DFT results

## Al$_4$GaN$_5$ (space group No. 44)
PET-OMAD-S (machine-learned potential) results
V/N: 10.7 Å3/atom

## N$_2$OTaY (space group No. 154)
DFT-PBEsol results
V/N: 12.3 Å3/atom

## CuMoN$_4$Zr$_2$ (space group No. 36)
DFT-r2SCAN results
V/N: 11.1 Å3/atom

## Ca$_6$NPt$_2$ (space group No. 14)
DFT-r2SCAN results
V/N: 25.7 Å3/atom

## TlIn4I5 (space group Immm)
DFT-r2SCAN results
V/N: 42.7 Å3/atom

## Sb3Te5 (space group C2/m)
r2SCAN+rVV10 results
V/N: 32.8 Å3/atom

## TiTa2NbC4 (space group Pmm2)
DFT (LDA) results
V/N: 10.6 Å3/atom

## CoS$_8$Ta$_4$ (space group No. 194)
DFT-r2SCAN results
V/N: 17.8 Å3/atom

## HfMn$_2$Ti (space group No. 123)
DFT-r2SCAN results
V/N: 16.3 Å3/atom

## LaOTe (space group No. 64)
DFT-PBEsol results
V/N: 22.9 Å3/atom

## Li$_3$Np$_3$RuS$_8$ (space group No. 166)
DFT-r2SCAN results
V/N: 21.1 Å3/atom

## C$_{10}$H$_8$Br$_2$Fe (space group No. 4), at 1 GPa
HSE06+D3(BJ) results
V/N: 10.6 Å3/atom
experiment: C10H8Br2Fe (P21) at ambient pressure: volume 11.53 Å³/atom (100 K, diffraction)

## EuOSeZn (space group No. 186)
DFT-r2SCAN results
V/N: 20.1 Å3/atom

## Ba$_x$Ca$_{1-x}$WO$_4$ (x = 0.35) (space group No. 15), disordered solid solution
DFT-r2SCAN results
V/N: 14.3 Å3/atom

## BaLaPt$_2$Zn$_2$ (space group No. 164)
DFT-r2SCAN results
V/N: 24.3 Å3/atom

## Br$_4$GeTl$_2$ (space group No. 12)
r2SCAN+rVV10 results
V/N: 30.9 Å3/atom

## Ca$_2$MgPd$_2$ (space group No. 127)
DFT-r2SCAN results
V/N: 22.8 Å3/atom

## BaLaAlO4 (space group I4mm)
DFT-r2SCAN results
V/N: 13.6 Å3/atom

## Mg$_2$TiZn (space group No. 123)
HSE03 results
V/N: 18.0 Å3/atom

## TaRuPt2 (space group I4/mmm)
DFT-r2SCAN results
V/N: 15.2 Å3/atom

## RbCdAs (space group P4/nmm)
SevenNet-0 (machine-learned potential) results
V/N: 31.4 Å3/atom

## O$_2$Si (space group No. 46)
DFT-r2SCAN results
V/N: 17.9 Å3/atom
experiment: O2Si (P3221): volume 12.54 Å³/atom (diffraction)

## BiF$_6$LiMg (space group No. 163)
DFT-r2SCAN results
V/N: 12.6 Å3/atom

## Au$_4$Br$_3$IS$_4$ (space group No. 1)
PET-MAD-S 1.6+D3(BJ) (machine-learned potential) results
V/N: 26.5 Å3/atom